DFT results

When C12H28O4P2PtS4 in P-1 is calculated with r²SCAN+rVV10, the minimum hydrogen–carbon bond distance d_min is 1.09 Å, the minimum carbon–oxygen bond distance d_min is 1.47 Å, the minimum phosphorus–oxygen bond distance d_min is 1.58 Å, the minimum phosphorus–sulfur bond distance d_min is 2.02 Å and the minimum platinum–sulfur bond distance d_min is 2.34 Å.
When Cu6MnTaS8 in #115 is calculated with r2SCAN meta-GGA, the energy above the hull (EAH) is 19 meV atom⁻¹, the E_coh is 4.23 eV per atom, the crystallographic density Dx is 4.49 g/cm^3, the formation energy E_f calculated with spin–orbit coupling (SOC) is -0.591 eV per atom and the binding energy per atom relative to free atoms (SOC included) is 4.19 eV per atom.
When WZrSTe3 in #156 is calculated with rVV10 (remark: without LO-TO splitting), the highest Γ-point phonon frequency is 260 1/cm.
When MoPO4 in #63 is calculated with HSE06 hybrid DFT, the theoretical bandgap is 3.6 eV.
When Ti6MnCo in #65 is calculated with r2SCAN meta-GGA, the electronic DOS in a window of about ±0.4 eV centered on the Fermi energy is 1.146 states/eV per atom and the total energy with respect to the I4/mmm-ordered phase is -4.558 meV atom⁻¹.
When CuTcBr6 in #12 is calculated with r²SCAN+U+rVV10, the paramagnetic Curie–Weiss temperature is -64 K.
When the (10-14) surface of Al8C3N4 in R-3m (ending in AlN over Al2C) is calculated with r2SCAN meta-GGA, the mean of the two principal surface stresses (tension positive) is 3.1 N/m.
We ran r2SCAN meta-GGA on SrPuO4 in #12 and found that its arithmetic mean of the phonon frequencies is 314 1/cm, its θD (from mean phonon frequency) is 602 K, its width of the largest phonon bandgap is 35 1/cm, its zero-point energy (ZPE) is 58.4 meV atom⁻¹ and its constant-volume specific heat capacity at 298 K is 0.305 kJ/(kg K).
We ran r2SCAN meta-GGA on the (2-11) face of Y11Nb3O24 in #1 (top layer 2 O, then 6 O and, on the other side, top layer O, then 2 O, O and 2 O) and found that its surface energy averaged over both terminations is 1.08 J m⁻² and its azimuthally averaged mean surface stress (tensile > 0) is 2.2 N/m.
We ran MACE-MPA-0 (machine-learned potential) on SrBiSbSnO6 in #146 and found that its formation energy per atom is -1.8 eV per atom.
We ran r²SCAN+rVV10 on Zn–Sn–O glass (23 at.% Zn, 18 at.% Sn and 59 at.% O) (remark: a learned potential made the glass) and found that its ε∞ is 4.28 and its static permittivity εs is 14.3.
When Ba2CuF6 in Cmce is calculated with r2SCAN meta-GGA, the mean atomic volume is 15 Å^3/atom. As measured, it has a volume of 15.09 Å³/atom (diffraction).